First-principles data

YPtSb (space group F-43m) (at 1 GPa) was studied in PET-OMAD-S (machine-learned potential), where its mean lattice thermal conductivity at 300 K equals 6.920 W/(m K) and its mean lattice thermal conductivity at 300 K with a single isotope of each element equals 6.950 W/(m K).

Within PET-OMAD-S (machine-learned potential), ZrPtGe (space group F-43m) (at 6 GPa) is found to have a mean lattice thermal conductivity at 300 K of 17.27 W/(m K) and a mean lattice thermal conductivity at 300 K with a single isotope of each element of 17.93 W/(m K).

Within PET-MAD-S 1.6 (machine-learned potential), tetragonal MgKAs (space group P4/nmm) is found to have a mean lattice thermal conductivity at 300 K of 4.157 W/(m K), a lattice thermal conductivity across the c axis at 300 K of 5.392 W/(m K), a lattice thermal conductivity along the c axis at 300 K of 1.686 W/(m K) and a mean lattice thermal conductivity at 300 K with a single isotope of each element of 4.231 W/(m K).

Within PET-OMat-S (machine-learned potential), zinc-blende GaP (space group F-43m) is found to have a mean lattice thermal conductivity at 300 K of 94.46 W/(m K) and a mean lattice thermal conductivity at 300 K with a single isotope of each element of 103.7 W/(m K). Experimentally, it has a thermal conductivity of 0.77 W/(cm K), or 77 W/(m K) (300 K, n-type).

rock-salt CaS was studied in PET-MAD-S 1.6 (machine-learned potential), where its mean lattice thermal conductivity at 300 K equals 24.33 W/(m K) and its mean lattice thermal conductivity at 300 K with a single isotope of each element equals 26.13 W/(m K).

AlB2P2As (space group I-4m2) was studied in PET-OMAD-S (machine-learned potential) (remark: doubtful), where its mean lattice thermal conductivity at 300 K equals 109.6 W/(m K), its lattice thermal conductivity across the c axis at 300 K equals 132.0 W/(m K) and its mean lattice thermal conductivity at 300 K with a single isotope of each element equals 111.6 W/(m K).

marcasite-type RuAs2 was studied in PET-OMat-S (machine-learned potential), where its mean lattice thermal conductivity at 300 K equals 27.22 W/(m K) and its mean lattice thermal conductivity at 300 K with a single isotope of each element equals 28.92 W/(m K). In the lab, it shows a thermal conductivity of 16 W/(m K) (polycrystal, 295 K, laser flash).

BN (space group F-43m) (-1.5% biaxial strain in the (001) plane) was studied in PET-OMat-S+D3(BJ) (machine-learned potential), where its mean lattice thermal conductivity at 300 K equals 901.4 W/(m K), its lattice thermal conductivity across the c axis at 300 K equals 885.1 W/(m K), its lattice thermal conductivity along the c axis at 300 K equals 933.9 W/(m K) and its mean lattice thermal conductivity at 300 K with a single isotope of each element equals 1827 W/(m K). Experimentally, unstrained BN (F-43m) has a thermal conductivity of 760 W/(m K) (300 K). Experimentally, unstrained BN (cubic, F-43m) has a thermal conductivity of 6 W/(cm K), or 600 W/(m K) (polycrystal) and a thermal conductivity of 6 W/(cm K) (300 K).

cubic Al3BN4 (space group P-43m) was studied in PET-MAD-S 1.6 (machine-learned potential), where its mean lattice thermal conductivity at 300 K equals 103.1 W/(m K) and its mean lattice thermal conductivity at 300 K with a single isotope of each element equals 104.2 W/(m K).

hexagonal CdSe (at 3 GPa) was studied in PET-OMAD-S (machine-learned potential), where its mean lattice thermal conductivity at 300 K equals 3.874 W/(m K), its lattice thermal conductivity across the c axis at 300 K equals 3.641 W/(m K), its lattice thermal conductivity along the c axis at 300 K equals 4.341 W/(m K) and its mean lattice thermal conductivity at 300 K with a single isotope of each element equals 3.945 W/(m K). Measurements on CdSe (hexagonal, P63mc) find a thermal conductivity of 6.9 W/(m K) (single crystal, along c, undoped). Measurements on CdSe (hexagonal, P63mc) at ambient pressure find a thermal conductivity of 0.09 W/(cm K). Measurements on CdSe (hexagonal, point group 6mm, P63mc) at ambient pressure find a thermal conductivity of 6.2 W/(m K) (single crystal, in the basal plane, 293 K).

tetragonal Zn2CdS3 (space group I-4m2) was studied in PET-OMAD-S (machine-learned potential), where its mean lattice thermal conductivity at 300 K equals 13.99 W/(m K), its lattice thermal conductivity across the c axis at 300 K equals 15.31 W/(m K) and its mean lattice thermal conductivity at 300 K with a single isotope of each element equals 14.96 W/(m K).

zinc-blende InP (space group F-43m) (-1% uniaxial strain along [111]) was studied in PET-MAD-S 1.6 (machine-learned potential), where its mean lattice thermal conductivity at 300 K equals 69.90 W/(m K), its lattice thermal conductivity across the c axis at 300 K equals 70.50 W/(m K), its lattice thermal conductivity along the c axis at 300 K equals 68.69 W/(m K) and its mean lattice thermal conductivity at 300 K with a single isotope of each element equals 70.58 W/(m K). In experiments on unstrained InP (cubic, F-43m), the thermal conductivity is 68 W/(m K) (300 K). In experiments on unstrained InP (zincblende, F-43m), the thermal conductivity is 0.7 W/(cm K) (300 K).